Calculated properties

Formula & Space group & Case & Theory & Remark & Result & measured \\
\hline
orthorhombic Cl$_{2}$FeH$_{2}$ & Cccm & - & r²SCAN+U+rVV10 & - & electron band mass 40.00 m0 & - \\
orthorhombic zirconium nickel boride (ZrNi$_{5}$B$_{2}$) & Immm & - & r2SCAN & - & C$_{11}$ 331 GPa; C$_{12}$ 173 GPa; C$_{13}$ 197 GPa; C$_{22}$ 430 GPa; C$_{23}$ 135 GPa; C$_{33}$ 372 GPa & - \\
orthorhombic zirconium nickel carbide (Zr$_{3}$NiC) & Cmcm & - & r2SCAN & - & L* (CIELAB colour) 77; CIELAB red-green coordinate a* 3; b* 11; C*$_{ab}$ 12 & - \\
rhombohedral CaHSi & R$\bar{3}$m & - & r2SCAN & - & E$_{form}$ -0.53 eV/atom & - \\
trigonal strontium nickel niobium oxide (Sr$_{3}$NiNb$_{2}$O$_{9}$) & P$\bar{3}$m1 & - & PBEsol+DMFT at 600 K, paramagnetic & - & maximum instantaneous local moment along a single axis (DMFT) 1.89 Bohr magnetons; maximum single-axis long-lived local moment of the paramagnetic phase from DMFT 1.84 Bohr magnetons; charge gap of the paramagnetic DMFT solution 2.7 eV & - \\
ScTa2Ru & Immm & (100) surface, 9.5 Å film & r2SCAN & - & surface energy per unit area 2.64 J m-2 & - \\
monoclinic HLiMo$_{2}$O$_{4}$ & Cm & - & r²SCAN+U & - & mass per unit volume 5.22 g/cm³ & - \\
TlHfS2Cl & P21/m & +3% uniaxial strain along [010], other dimensions held & r2SCAN & - & strain-induced change in total energy 6.645 meV/atom; uniaxial stress (tension positive) 2.593 GPa & - \\
trigonal Hf$_{2}$SSe$_{3}$ & P$\bar{3}$m1 & hole carriers & r²SCAN + spin-orbit coupling & The undoped crystal's own electrons and holes change the coefficient by 10 μV/K or more up to 10¹⁹ per cm³ at 900 K, and the second set's often at heavier doping and lower temperature too. Those values hang on the gap, and on giving electrons and holes the same relaxation time. r2SCAN usually makes a gap too narrow. HSE06 gives these bands a gap of 1.05 eV & Seebeck coefficient α for a doping density of 1e+18/cm³ at 300 K 474 μV K⁻¹; Seebeck coefficient α for a doping density of 1e+19/cm³ at 300 K 286 μV K⁻¹; Seebeck coefficient α for a doping density of 1e+20/cm³ at 300 K 134 μV K⁻¹; Seebeck coefficient α for a doping density of 1e+21/cm³ at 300 K 34 μV K⁻¹ & - \\
tetragonal Pt-Au-Zn compound Pt$_{3}$AuZn$_{2}$ & P4/mmm & - & r2SCAN & - & platinum 5d density of states at the Fermi energy per eV per platinum atom 0.28; gold 5d density of states at the Fermi energy per eV per gold atom 0.17; zinc 3d density of states at the Fermi energy per eV per zinc atom 0.010 & - \\
rhombohedral La-Ni-Au-Ga compound LaNiAuGa & R3m & - & SevenNet-0 (machine-learned potential) & - & lowest Γ-point phonon frequency excluding acoustic modes (imaginary reported as negative) 80.56 cm⁻¹ & - \\
monoclinic Zr-Ni-Ga compound Zr$_{4}$Ni$_{2}$Ga$_{5}$ & P2/m & - & r2SCAN & - & density of states at the Fermi energy 0.48 per eV per atom & - \\
monoclinic Ga$_{4}$Ge$_{4}$S$_{3}$Te & Pm & - & r²SCAN+rVV10 & - & bulk modulus K 36 GPa & - \\
Pb4Zr3TiO12 & P1 & - & HSE06 & - & high-frequency relative permittivity 5.40; optical refractive index 2.32; birefringence δ 0.065; normal-incidence reflectance below the band gap 0.159; high-frequency polarizability α$_{∞}$ 39.9 Å³ per formula unit & - \\
W4Mo3 & I4/mmm & - & r2SCAN & - & density of states at the Fermi level with spin-orbit coupling 0.49 per eV per atom & - \\
wolframite InNbO$_{4}$(0 1 0) surface & - & - & r2SCAN & - & surface energy per unit area 0.90 J m-2 & - \\
tetragonal Be$_{2}$STe & I$\bar{4}$2d & (001)-plane biaxial strain: +3.6% & r2SCAN & - & lowest Γ-point phonon frequency excluding acoustic modes (imaginary reported as negative) 126.2 cm⁻¹; relative permittivity ε$_{r}$ (electronic contribution, averaged over directions) 6.112; n$_{∞}$ (orientational average) 2.472; birefringence Δn (n$_{e}$ − n$_{o}$) -0.046 & - \\
LaCu2Sn2 & I4/mmm & - & r2SCAN & - & atomic volume 21.7 Å3/atom & LaCu2Sn2 (P4/nmm): volume = 20.94 Å³/atom (diffraction) \\
TiMnAs2 & P-3m1 & - & r2SCAN & - & unscreened Drude plasma energy 4.28 eV; lowest plasmon frequency 19.09 eV; solar absorptance α$_{s}$ (opaque) 48 %; T$_{vis}$ of a 10 nm film 28 %; hyperbolic bandwidth 0.00 eV; absorptive part ε$_{2}$ of the interband dielectric function averaged from 800 to 2500 nm 20 & - \\
Ba2Au2Sn & C2/c & - & r2SCAN & - & EFG V$_{zz}$ (Ba) 7.24 ×10²¹ V/m²; EFG asymmetry (Ba) 0.50; absolute value of eQV_zz/h at the barium nucleus 41.3 MHz; highest nuclear quadrupole resonance frequency of barium 21.5 MHz; EFG V$_{zz}$ (Sn) 12.2 ×10²¹ V/m²; EFG asymmetry (Sn) 0.29 & - \\
tetragonal Ca-Rh-Pd compound Ca$_{5}$RhPd$_{4}$ & P4/mmm & - & r2SCAN & - & unscreened plasma frequency 4.42 eV; root-mean-square Fermi velocity 7.07 ×10⁵ m/s; interconnect figure of merit ρλ 18.7 ×10⁻¹⁶ Ω m²; minimum plasma frequency 3.84 eV; maximum plasma energy ħω_p 5.41 eV; ρ$_{0λ}$ along the best axis 13.3 ×10⁻¹⁶ Ω m² & - \\
monoclinic potassium lithium hafnium sulfide (K$_{2}$Li$_{2}$HfS$_{4}$) & C2/m & - & PBEsol & without LO-TO splitting & top zone-centre optical mode 476 cm⁻¹ & - \\
rhombohedral Ba-Sr-Rh-Cu compound BaSrRhCu & R3m & - & r²SCAN+rVV10 & - & EFG V$_{zz}$ (Ba) -7.54 ×10²¹ V/m²; EFG asymmetry (Ba) 0.00; absolute value of eQV_zz/h at the barium nucleus 43.0 MHz; highest nuclear quadrupole resonance frequency of barium 21.5 MHz; EFG V$_{zz}$ (Sr) -1.59 ×10²¹ V/m²; EFG asymmetry (Sr) 0.00 & - \\
monoclinic iron titanium oxide (Fe$_{4}$Ti$_{2}$O$_{9}$) & Cc & - & r²SCAN+U & - & E$_{hull}$ 27 meV/atom; mass per unit volume 4.92 g/cm³ & - \\
hexagonal B$_{2}$Ta & - & substitutional W impurity at the Ta site, 1 in every 8 substituted & r2SCAN & - & electronic density of states near the Fermi level (within about 0.4 eV) 0.299 states/eV per atom & - \\
monoclinic Y-Co-Cu compound Y$_{4}$Co$_{2}$Cu & Cm & - & r2SCAN & - & smallest cobalt–cobalt separation d$_{min}$ 2.26 Å; minimum Co–Cu interatomic distance 2.49 Å; minimum Y–Co interatomic distance 2.69 Å; minimum Y–Cu interatomic distance 2.85 Å & - \\
tetragonal AgH$_{4}$NS$_{4}$W & I$\bar{4}$ & - & HSE06+D3(BJ) & - & calculated VBM–CBM gap 2.47 eV & - \\
Ti2CS & P63/mmc & - & r2SCAN & - & density of states at the Fermi energy 0.24 per eV per atom & - \\
tetragonal magnesium mercury cadmium selenide (Mg$_{2}$HgCdSe$_{4}$) & I$\bar{4}$2m & (1 0 1) slab, terminated by a half layer of Hg over Se, from the bulk band edges & r²SCAN+rVV10 & - & surface electron affinity 4.73 eV & - \\
Ti16Fe15Ge & Fm-3m & - & r2SCAN & - & shear modulus of elasticity 61 GPa; modulus of elasticity 141 GPa & - \\
monoclinic lanthanum ruthenium germanide (La$_{3}$Ru$_{2}$Ge$_{4}$) & C2/m & - & r2SCAN & - & Ge 4s orbital occupancy per atom 1.4; E$_{F}$-referenced center of mass of the occupied Ge 4s partial DOS -8.56 eV; Ge 4p orbital occupancy per atom 2.7; E$_{F}$-referenced center of mass of the occupied Ge 4p partial DOS -2.63 eV & - \\
rhombohedral B$_{2}$InO$_{6}$Sr & R$\bar{3}$ & - & HSE06 & - & calculated VBM–CBM gap 0.00 eV & - \\